[PBE0] ZrSiO4 [I41/amd]: static dielectric constant = 12; vs experiment: static permittivity 12 (tetragonal)
[r2SCAN and r2SCAN+rVV10] 1T-ZrS2: static dielectric constant = 30; vs experiment: static permittivity 34.5 (in the basal plane, infrared reflectivity)
[r2SCAN+U and HSE06] MnHfO3 [R-3]: static dielectric constant = 16
[r2SCAN+U+rVV10 and HSE06] CoCl2·H2O [Pna21]: static dielectric constant = 9
[r2SCAN meta-GGA] post-aragonite BaCO3: static dielectric constant = 12; vs experiment: BaCO3 (phase not stated): static permittivity 8.53 (291 K, at 0.2 MHz)
[r2SCAN meta-GGA] β-Ba3Y(BO3)3: static dielectric constant = 11
[r2SCAN meta-GGA] Tl2ZrF6 [P-3m1], pressure: 5 GPa: static dielectric constant = 17
[r2SCAN meta-GGA] ordered Mg0.25Zn0.75S [Pm]: static dielectric constant = 8
[r2SCAN and r2SCAN+rVV10] ordered Sn0.125Ge0.875Te [R3m]: static dielectric constant = 83
[DFT (PBEsol)] Zn2AlBiO6 [R3] (remark: doubtful): static dielectric constant = 17
[r2SCAN meta-GGA] La8Ge10Si8O13 [P-3m1]: static dielectric constant = 17
[r2SCAN meta-GGA] IrPSe [Pca21]: static dielectric constant = 17
[DFT (PBEsol)] Fr2PtH4 [I4/mmm]: static dielectric constant = 7
[DFT (PBEsol)] ScN [R3m]: static dielectric constant = 13; vs experiment: ScN (Fm-3m): static permittivity 29.5 (film, spectroscopic ellipsometry)
[r2SCAN meta-GGA] Ba2CaO3 [C2/c]: static dielectric constant = 22
[DFT (PBEsol)] Gd3Al5O12 [Ia-3d]: static dielectric constant = 12
[r2SCAN and r2SCAN+rVV10] rock-salt PbTe [Fm-3m]: static dielectric constant = 275; vs experiment: static permittivity 425 (rock-salt)
[r2SCAN+U and HSE06] CaCrP2O7 [P-1]: static dielectric constant = 8
[r2SCAN meta-GGA] α-cristobalite AlPO4: static dielectric constant = 4; vs experiment: AlPO4 (phase not stated): static permittivity 3 (microwave dielectric ceramic)
[r2SCAN meta-GGA] clathrate-I Si: static dielectric constant = 10; vs experiment: Si (Fd-3m): static permittivity 11.8 (pure)
[r2SCAN meta-GGA] KBO2 [R-3c]: static dielectric constant = 5
[r2SCAN meta-GGA] orthorhombic BeSiN2 [Pna21], pressure: 2.5 GPa: static dielectric constant = 8
[HSE06 hybrid DFT] LaNb3O6 [P63/mcm]: static dielectric constant = 14
[r2SCAN and r2SCAN+rVV10] SbP5 [Cm]: static dielectric constant = 13